Simulation summary

formula; symmetry; case; lab value; functional; remark; result
LaSiBO₅ stillwellite; P3₁; -; volume 11.33 Å³/atom (diffraction); r2SCAN meta-GGA; -; mean atomic volume 11.5 Å3/atom
Sc2Rh2Au; P4/mbm; -; -; r2SCAN meta-GGA; -; theoretical energy gap 0.00 eV
tantalum niobium boride (TaNb₂B₂); P4/mbm; -; -; r2SCAN meta-GGA; -; "tantalum electric field gradient (Vzz) 5.54 ×10²¹ V/m²; asymmetry parameter of the electric field gradient at Ta 0.00; magnitude of CQ(Ta) 425 MHz; maximum tantalum nuclear quadrupole resonance (NQR) frequency 91.0 MHz; niobium electric field gradient (Vzz) 1.43 ×10²¹ V/m²; asymmetry parameter of the electric field gradient at Nb 0.73"
Ta3Ru; Pm-3n; -; -; r2SCAN meta-GGA; -; "plasma energy ħω_p 4.60 eV; rms Fermi velocity ⟨v_F²⟩^(1/2) 4.66 ×10⁵ m/s; resistivity–mean free path product (ρλ) 11.5 ×10⁻¹⁶ Ω m²"
CsTl2CaCl5; Immm; -; -; r²SCAN+rVV10 shifted to the HSE06 gap; -; "optical absorption edge at 1 μm⁻¹ (direct transitions only) 5.01 eV; theoretical absorption onset relative to the band gap 0.03 eV; optical absorption edge at 10 μm⁻¹ (direct transitions only) 5.44 eV; direct absorption coefficient at 589 nm 0.00 per μm; ideal solar cell efficiency η (thickness L = 0.5 μm, direct absorption) 0.0 %"
Ca3Pt7Zn2; R-3m; -; -; r2SCAN meta-GGA; -; theoretical energy gap 0.00 eV
cesium zinc tin bromide (CsZnSnBr₅); C2/c; -; -; r²SCAN+rVV10; -; "cesium electric field gradient (Vzz) 6.39 ×10²¹ V/m²; asymmetry parameter of the electric field gradient at Cs 0.45; magnitude of CQ(Cs) 0.530 MHz; maximum cesium nuclear quadrupole resonance (NQR) frequency 0.111 MHz; zinc electric field gradient (Vzz) -1.35 ×10²¹ V/m²; asymmetry parameter of the electric field gradient at Zn 0.03"
FeOs2Be3; P63/mmc; -; -; r2SCAN meta-GGA; -; "DOS at EF with SOC 0.63 per eV per atom; cohesive energy with SOC 5.42 eV atom⁻¹"
sodium calcium lead chloride (NaCa₂PbCl₈); P2/m; -; -; r²SCAN+rVV10; -; mean atomic volume 27.4 Å3/atom
Nb-Ni-Ru compound Nb₈Ni₃Ru; C2/m; ε_biax = -3% in the (001) plane, all other strains zero; -; GGA-PBEsol; without LO-TO splitting; highest Γ-point phonon frequency 289 cm⁻¹
K3Sc2MoO6; C2/m; -; -; r²SCAN+U; -; effective mass of electrons 1.40 m₀
AlB2-type VB₂; -; B vacancy (Va_B) diffusion, path: the easiest; -; r²SCAN on a learned potential's paths; -; diffusion energy barrier 1.09 eV